Simulation summary

According to r2SCAN+rVV10, a neutral Ga-site vacancy (V$_{Ga}$) in HfAgGa$_2$ (space group P4/mmm) (32-atom cell) has an average DOS within approximately ±0.4 eV of the Fermi level of 0.387 states/eV per atom.
According to r2SCAN+U, Na$_2$WCl$_6$ (space group P2$_1$/c) has a density of 3.31 g/cm3 and an E$_{hull}$ (compound itself excluded from the hull) of -38 meV atom⁻¹.
At the LDA level, Ca$_2$Sn$_5$Sb (space group P4/mmm) (compare: mixture) shows a LDA equilibrium volume of 25.00 A^3/atom and an E$_f$ (LDA) of -0.474 eV per atom.
At the r2SCAN+rVV10 level, ThAuSn (space group P6$_3$mc) shows a V/N of 24.8 A^3/atom.
According to r2SCAN+rVV10, ordered Cs$_{0.5}$Li$_{0.5}$Br (space group P4/nmm) has a net magnetization of 0.00 μB per atom.
According to r2SCAN+rVV10, lutetium oxide bromide (LuOBr) (space group Pnma) has a formation energy per atom of -2.96 eV per atom.
At the LDA level, SrAl$_2$Si$_2$ (space group P-3m1) shows a V/N of 21.6 A^3/atom.
At the HSE06 level, Li3Bi (space group P6/mmm) shows a computed smallest direct gap of 1.24 eV.
At the RPBE level, LiFeSi$_2$O$_6$ (space group P2$_1$) (compare: structure) shows a GGA-RPBE atomic volume of 27.77 A^3/atom, a RPBE formation energy of -2.149 eV per atom and a largest atomic magnetic moment calculated with the RPBE functional of 3.60 μ_B. Experiment gives LiFeSi2O6 (C2/c) a volume of 10.39 Å³/atom (diffraction).
According to r2SCAN, cubic spinel indium zinc sulfide has a V/N of 21.5 A^3/atom. As measured, it has a volume of 21.21 Å³/atom (diffraction).
According to r2SCAN, Sr$_6$N$_3$Br$_2$F (space group P-3m1) has a V/N of 22.6 A^3/atom.
According to r2SCAN+rVV10, ordered ZnS$_{0.5}$Te$_{0.5}$ (space group P-4m2) has a conduction-band effective mass of 0.17 m₀.
According to HSE06, BiSbO3 (space group R3m) has a net magnetization of 0.00 μB per atom.
According to LAK, PdIn (space group Pm-3m) has an average DOS within approximately ±0.2 eV of the Fermi level of 0.327 states/eV per atom and a ⟨v$_F$⟩ of 10.88 10⁵ m/s.
According to HSE06, Ag(NH$_3$)Br (space group P2$_1$/m) has a computed energy gap of 3.57 eV.
At the PBE level, Ta$_2$Os$_3$Ir$_3$ (space group P6$_3$/mmc) shows a density of 20.72 g/cm3, an E$_{hull}$ (compound itself excluded from the hull) of 8 meV atom⁻¹, a cohesive energy (E$_{coh}$) of 8.34 eV per atom and a Fermi-level density of states of 0.74 per eV per atom.
According to r2SCAN+U, Ho2CoPa4O14 (space group C2) (remark: 4f moments left out) has a net magnetization of 0.00 μB per atom.
According to r2SCAN+U+rVV10, AgFeOBr$_2$ (space group Pmmn) has a density of 5.63 g/cm3 and an E$_{hull}$ (compound itself excluded from the hull) of 51 meV atom⁻¹.
At the PET-OMat-S+D3(BJ) (machine-learned potential) level, TiGeC$_2$ (space group P6$_3$mc) (+1.6% biaxial strain in the (0001) plane) shows a lowest zone-centre optic mode frequency (negative when imaginary) of 79.56 1/cm.
At the r2SCAN+rVV10 level, ordered In$_{0.5}$Ga$_{0.5}$Se (space group R3m) shows a computed Kane energy at the minimum direct band gap of 2.60 eV.
At the PBEsol level, PbFBr (space group P4/nmm) shows a density of 7.853 g/cm3, an average nearest-neighbour interatomic distance of 2.746 angstrom, a cell length a of 4.142 angstrom, a c-axis length of 7.545 angstrom and an avg. NN distance at the Br site (13 neighbors) of 3.405 angstrom. Measurements on PbFBr (P4/nmm) find a = 4.188, c = 7.605 Å (tetragonal).
At the r2SCAN level, K$_2$Ba$_4$W$_2$O$_{11}$ (space group P1) shows a V/N of 17.4 A^3/atom.
According to optB88-vdW, beta-zirconium chloronitride (at 1.5 GPa) has a V/N of 16.9 A^3/atom. Experiment gives ZrNCl (R-3m) at ambient pressure a volume of 17.29 Å³/atom (diffraction).
According to HSE06@PBE, HfSiC$_2$ (space group P3m1) has a computed lowest direct band-gap energy E$_{dir}$ of 1.995 eV.